Simulation summary

Q: What does HSE06 give for CsZrPS5 (P-1, No. 2)?
A: The calculated band-gap energy is 2.72 eV.

Task: estimate the HSE06 result for La4TeS3 (P63/mmc).
Answer: calculated band-gap energy 0.00 eV

Task: estimate the PBEsol result for Fe10CoPd (C2/m, No. 12) (uniaxially strained by +1% along [010]).
Answer: calculated band-gap energy 0.00 eV

Q: What does QSGW give for ScPO4 (Cmmm, No. 65)?
A: The calculated band-gap energy is 4.64 eV.
As measured, ScPO4 (I41/amd) has an optical gap of 7.5 eV (powder, exciton peak in VUV luminescence excitation spectrum).

Q: What does HSE06 give for NbSeSCl2 (C2/m, No. 12)?
A: The calculated band-gap energy is 2.00 eV.

Q: What does GW (G0W0 from r2SCAN) give for Si4BC4P (R3m, No. 160)?
A: The calculated band-gap energy is 1.91 eV.

Q: What does HSE06 give for Sr3MnAs3 (Pnma, No. 62)?
A: The calculated band-gap energy is 0.00 eV.

Q: What does HSE06 give for Bi2CdS4 (C2/m, No. 12) (lattice parameters and atomic positions from r2SCAN+rVV10)?
A: The calculated band-gap energy is 1.98 eV.

Task: estimate the rev-vdW-DF2 result for TaNbPt (Fmmm, No. 69).
Answer: calculated band-gap energy 0.00 eV

Task: estimate the LAK result for MoO3 (Cmcm) (+0.5% uniaxial strain along [010]).
Answer: calculated band-gap energy 0.48 eV
Experimentally, unstrained MoO3 (Pnma) has a band gap of 2.9 eV (crystalline).

Task: estimate the B3LYP result for CdSiP2 (I-42d).
Answer: calculated band-gap energy 2.67 eV
Measurements on it find a band gap of 2.2 eV (chalcopyrite, 0 K).

Task: estimate the PBEsol+DMFT result for PdAu4 (Immm, No. 71).
Answer: calculated band-gap energy 0.00 eV

Q: What does HSEsol give for Hf5CN4 (C2/m)?
A: The calculated band-gap energy is 0.00 eV.

Q: What does optB86b-vdW give for α-MnMoO4?
A: The calculated band-gap energy is 1.34 eV.

Q: What does HSE06 give for Co2MnTi3(PO4)6 (P1)?
A: The calculated band-gap energy is 2.14 eV.

Task: estimate the r²SCAN result for Pb4SeS2Te (Pmmm, No. 47).
Answer: calculated band-gap energy 0.42 eV

Task: estimate the HSE06 result for SrP2O6 (P-1, No. 2).
Answer: calculated band-gap energy 7.21 eV
Experiment gives SrP2O6 (amorphous) an optical gap of 6.8 eV (VUV transmission edge).

Task: estimate the SOGGA11 result for InAl3AsSb3 (Pmm2) (on the lattice of InAl3PSb3).
Answer: calculated band-gap energy 0.38 eV

Task: estimate the optB86b-vdW result for Ni2Ag2Zn (I4/mmm).
Answer: calculated band-gap energy 0.00 eV

Task: estimate the HSE06 result for Tb2CuB8O16 (P21/c) (remark: 4f levels left out).
Answer: calculated band-gap energy 4.58 eV

Q: What does HSEsol give for BaAg16In16Se16S15 (P2, No. 3)?
A: The calculated band-gap energy is 0.16 eV.

Q: What does r²SCAN give for AgCoSe4 (P2/m, No. 10)?
A: The calculated band-gap energy is 0.00 eV.

Task: estimate the HSE06 result for Ba3YRuO6 (R-3c).
Answer: calculated band-gap energy 1.91 eV

Q: What does DD-RSH-CAM with spin-orbit coupling give for ZnO (F-43m)?
A: The calculated band-gap energy is 3.76 eV.
When ZnO (F-43m) is measured, the band gap is 3.27 eV (zinc blende).

Task: estimate the HSE06 result for UPu4O10 (I4/m).
Answer: calculated band-gap energy 0.66 eV

Q: What does HSE06 give for Cd3BeS2Te2 (Pm, No. 6) (under biaxial strain of +1.5% in the (001) plane, other dimensions fixed)?
A: The calculated band-gap energy is 1.25 eV.

Task: estimate the r²SCAN result for beta-CoAl.
Answer: calculated band-gap energy 0.00 eV
Measurements on it find a band gap of 0 eV (metallic, no gap).

Q: What does HSE06 give for LaScTcO6 (C2, No. 5)?
A: The calculated band-gap energy is 1.64 eV.

Task: estimate the HSEsol result for HfSnSe4 (P2/m, No. 10).
Answer: calculated band-gap energy 0.00 eV

Task: estimate the G0W0 with spin-orbit coupling result for Ca7Cd4Sb4Te5 (P-3m1, No. 164).
Answer: calculated band-gap energy 1.18 eV

Q: What does r2SCAN+U+rVV10 give for MgMn3Cl8 (R-3m, No. 166)?
A: The calculated band-gap energy is 4.07 eV.

Task: estimate the revPBE result for Si.
Answer: calculated band-gap energy 0.68 eV
When it is measured, the band gap is 1.14 eV (diamond, 298 K).